Computed values

tetragonal MnGa2Se4 (manganese gallium selenide) (I-4) was studied in r2SCAN+DMFT at 600 K, paramagnetic, where its largest unscreened (instantaneous) local moment along one axis within DMFT equals 4.81 μ_B, its DMFT long-time local moment along one axis in the paramagnetic state, maximum over sites equals 4.78 μ_B and its PM-phase electronic gap within DMFT equals 2.13 eV. When it is measured, the optical gap is 2.5 eV (at 298 K, from a Tauc plot of absorption, on a single crystal).